Calculated properties

compound  space group  case  lab value  method  remark  result
Sr5Ge3  I4/mcm  -  -  r²SCAN + SOC  The undoped crystal's own electrons and holes change the coefficient by 10 μV/K or more up to 10²¹ per cm³ at 300 K, up to 10²¹ at 600 K and up to 10²¹ at 900 K, and the second set's often at heavier doping and lower temperature too. Those values, of which some even have their sign reversed, hang on the overlap, and on giving electrons and holes the same relaxation time. r2SCAN can close a real gap. HSE06 gives these bands no gap  thermoelectric power of the undoped crystal parallel to the a axis at 300 K 21 uV/K; thermoelectric power of the undoped crystal parallel to the a axis at 600 K 12 uV/K; thermoelectric power of the undoped crystal parallel to the a axis at 900 K -6 uV/K; undoped c-axis Seebeck coefficient at 300 K -21 uV/K; undoped c-axis Seebeck coefficient at 600 K -33 uV/K; undoped c-axis Seebeck coefficient at 900 K -34 uV/K
tetragonal CsLi2Ca2Br7  I4/mmm, no. 139  -  -  r²SCAN+rVV10  -  E_hull 18 meV/atom; cohesive energy per atom 3.64 eV/atom; calculated density 3.64 g/cm3
sinoite (disilicon dinitride oxide)  -  holes  -  r²SCAN + SOC  -  thermopower at 300 K for a doping level of 1e+18 cm⁻³ 639 uV/K; thermopower at 300 K for a doping level of 1e+19 cm⁻³ 442 uV/K; thermopower at 300 K for a doping level of 1e+20 cm⁻³ 251 uV/K; thermopower at 300 K for a doping level of 1e+21 cm⁻³ 98 uV/K
triclinic Ce3(BO3)S3  P-1, no. 2  -  -  DFT-r2SCAN  -  effective mass of electrons 1.10 m_e
rhombohedral Ti2IrCo  R-3m, no. 166  -  -  BLYP  -  electronic DOS in a window of about ±0.4 eV centered on the Fermi energy 0.906 states/eV per atom; largest local magnetic moment (spin contribution) 1.107 μ_B
tetragonal TaPdHg2  P4/mmm, no. 123  with the lattice vectors of ZrPdHg2  -  DFT-r2SCAN  -  electronic DOS in a window of about ±0.2 eV centered on the Fermi energy 1.016 states/eV per atom
CsICl2(01-12)/Ba3Nb2O8(01-12) stack, coincidence cell 3  -  -  -  r²SCAN+rVV10  -  work of separation (WoS) 0.382 J/m²; minimum atom–atom distance between film and substrate 2.88 Å; interface dipole 0.566 eV
triclinic FeAlW2O8  P-1, no. 2  -  -  r²SCAN+U  -  E_hull 74 meV/atom; calculated density 7.69 g/cm3
orthorhombic Cs2CoSe2  Ibam, no. 72  -  -  r²SCAN+rVV10  -  nearest-neighbour Co–Se distance 2.45 Å; nearest-neighbour Cs–Se distance 3.57 Å
tetragonal CdZnSi2As4  I-4, no. 82  -  -  HSE06 + SOC  -  undoped Seebeck coefficient α at 900 K (scattering rate ∝ DOS) -816 uV/K
CaAl2Te4  Cccm  -  -  r²SCAN+rVV10  -  E_hull 8 meV/atom; cohesive energy per atom 3.73 eV/atom; calculated density 4.56 g/cm3; SOC-corrected formation energy -0.908 eV/atom
Ba2SbTeSe5  Cmc21  -  -  r²SCAN+rVV10  -  Ba 5p electron count per atom (filled states) 6.0; occupied Ba 5p band centre relative to EF -13.37 eV; Sb 5s electron count per atom (filled states) 1.7; occupied Sb 5s band centre relative to EF -9.61 eV; Sb 5p electron count per atom (filled states) 2.6; Te 5s electron count per atom (filled states) 1.9
triclinic YAgW2O8  P-1, no. 2  -  -  DFT-r2SCAN  -  energy offset between the first and second valence bands 1.16 eV
tetragonal CdAg5  P4/mmm, no. 123  -  -  DFT-PBEsol  -  atomic volume 17 A^3/atom
monoclinic LaPd3Ga9  C2/m, no. 12  -  -  DFT-r2SCAN  -  unscreened intraband plasma energy 4.35 eV; smallest principal Drude plasma energy ħω_p 4.19 eV; lowest plasmon frequency 14.03 eV; quasi-static Q_LSPR (−ε1/ε2) at 633 nm 0.40; solar absorptance αs (opaque) 31 %; VLT (10 nm film) 16 %
Mg2CdTe3  Cc  -  -  r²SCAN+rVV10  -  shear modulus G 13 GPa; Young's modulus of elasticity 36 GPa
Hf2Rh3In2  Pn-3m  -  -  DFT-r2SCAN  -  bulk modulus K 163 GPa
triclinic Mg2FeTeO6  P1, no. 1  at 600 kelvin  -  r²SCAN+U  -  grain-interior phonon thermal conductivity parallel to a at 100 nm grain size 3.3 W m⁻¹ K⁻¹; lattice thermal conductivity κL of an individual 100 nm crystallite along the b axis 3.1 W m⁻¹ K⁻¹; c-axis lattice thermal conductivity of a single 100 nm grain 3.0 W m⁻¹ K⁻¹
yavapaiite-type BaGe(PO4)2  C2/m, no. 12  Cl(O), on the 4i (0.32, 0, 0.88) site  -  DFT-HSE06  -  (+/-) charge transition level above the VBM 4.33 eV; (+/-) charge transition level below the CBM 2.21 eV
trigonal barium copper tin sulfide  P3121, no. 152  -  BaCu2SnS4 (trigonal, P31): density = 4.616 g/cm³ (single crystal, calculated from X-ray cell)  DFT-r2SCAN  -  E_hull 0.0 meV/atom; cohesive energy per atom 4.08 eV/atom; calculated density 4.58 g/cm3; SOC-corrected formation energy -0.966 eV/atom
orthorhombic Gd2ReB6  Pbam, no. 55  -  -  DFT-r2SCAN  -  density of electronic states at εF 0.23 per eV per atom
tetragonal CsLiHgTe2  I-4m2, no. 119  -  -  mTASK  doubtful  hole eff. mass (directional harmonic avg.) 0.534 m_e
trigonal Ba2IF3  P-3m1, no. 164  -  -  r²SCAN shifted to the HSE06 gap + SOC  -  n∞ 1.77; high-frequency relative permittivity 3.12; n(589 nm) 1.80; optical anisotropy Δn in the long-wavelength limit 0.024; birefringence at 589 nm 0.025; Abbe number (νd) 37
cubic Fe15Rh  Pm-3m, no. 221  -  -  DFT-r2SCAN  -  shear modulus G 59.7 GPa; Young's modulus of elasticity 162 GPa; Poisson's ratio σ 0.35; calculated density 8.18 g/cm3; bulk modulus 183 GPa; AU 1.2
triclinic PtSi3As2  P1, no. 1  -  -  DFT-r2SCAN  -  effective hole mass 17° away from the [101] direction 0.16 m_e; effective hole mass 19° away from the [1−10] direction 0.62 m_e; effective hole mass 18° away from the [11−1] direction 0.78 m_e
V2O3(SeO4)2  C2/c  Mo on V's site  -  r²SCAN with HSE06 band edges  -  (+/0) charge transition level above the VBM 2.85 eV; donor ionization energy (+/0) 0.89 eV; acceptor ionization energy (0/-) 3.34 eV
orthorhombic Mg3WN4  Pmn21, no. 31  at 600 kelvin  -  DFT-r2SCAN  -  frequency at 50% cumulative lattice thermal conductivity for 100 nm grains 101 cm^-1; frequency at 90% cumulative lattice thermal conductivity for 100 nm grains 276 cm^-1
tetragonal SrLa2S2F4  I4/mmm, no. 139  As(S), 1 out of 8  -  DFT-PBEsol  -  substitution energy 3.4 eV
C4H8N2O4  Pbca  -  volume = 8.38 Å³/atom (120 K, diffraction)  r²SCAN+rVV10  -  atomic volume 8 A^3/atom
MgZn2MoN4  I-42m  -  -  DFT-r2SCAN  signs depend on the cell's orientation  linear electrooptic coefficient r63 (ionic term) 0.69 pm/V; linear electrooptic coefficient r41 (ionic term) 0.31 pm/V
cubic Ba2AgAs  Fm-3m, no. 225  -  -  r²SCAN+rVV10  -  cV(298 K) 0.215 kJ/(kg K)
tetragonal HfCoSi(100)  I4/mmm, no. 139  9.2 Å thick  -  MACE-MPA-0 (machine-learned potential)  -  surface energy σ 2.3 J/m²